First-principles data

According to DFT (r2SCAN), F4 H1 K1 O1 Te1 [#4] has an energy above hull of 0.0 meV/atom, a cohesive energy of 3.66 eV/atom, a density of 3.50 g/cm³ and a formation energy with spin-orbit coupling of -2.176 eV/atom.
According to DFT (r2SCAN), Al4 Pd3 Y2 Zn1 [#115] has an elastic constant (C11) of 115 GPa, an elastic constant (C12) of 107 GPa, an elastic constant (C13) of 98.1 GPa, an elastic constant (C33) of 142 GPa, an elastic constant (C44) of 40.4 GPa and an elastic constant (C66) of 34.2 GPa.
According to r²SCAN+rVV10, Ag2 Al2 Se1 Te3 [#5] (at T = 300 K) has a frequency below which heat is carried (50%) of 21 cm-1 and a frequency below which heat is carried (90%) of 88 cm-1.
According to r²SCAN + spin-orbit coupling, holes in the valence band of Ba1 C1 F2 O3 Zn1 [#176] (remark: The holes are so heavy that they may hop rather than move in bands, which the calculation assumes) has a Seebeck coefficient at 600 K (doping 1e+18 per cm³) of 864 μV/K, a Seebeck coefficient at 600 K (doping 1e+19 per cm³) of 666 μV/K, a Seebeck coefficient at 600 K (doping 1e+20 per cm³) of 467 μV/K and a Seebeck coefficient at 600 K (doping 1e+21 per cm³) of 265 μV/K.
According to PET-OMat-S (machine-learned potential), Co1 Zr5 [#65] has a formation energy of -0.06 eV/atom.
According to DFT (PBEsol), HfNiRhIn [F-43m] has a volume of 15.8 Å³/atom.
At the PET-OMAD-S (machine-learned potential) level, Au1 Ga1 Ti1 Zn1 [#47] shows a lowest optical phonon at the zone centre (negative if imaginary) of 77.92 cm⁻¹.
At the DFT (r2SCAN) level, Ba2 In1 Si3 Zn4 [#115] shows a mean interband ε2 from 800 to 2500 nm of 19.
At the RPBE level, O5 P1 Ti1 Tl1 [#33] shows a volume of 15.0 Å³/atom. In the lab, it shows a volume of 13.72 Å³/atom (293 K, diffraction).
At the DFT (r2SCAN) level, N3 Y1 Zn3 [#194] (at T = 600 K) shows a median free path (heat carriers) of 5.3 nm, a median speed (heat carriers) of 3.0 km/s and a median lifetime (heat carriers) of 2.0 ps.
According to DFT (r2SCAN), Al1 Cu1 Se4 Zn2 [#82] has a volume of 22.2 Å³/atom.
According to DFT (r2SCAN), elpasolite Rb2NaAlF6 (at T = 300 K) has a frequency below which heat is carried in 100 nm grains (50%) of 65 cm-1 and a frequency below which heat is carried in 100 nm grains (90%) of 154 cm-1.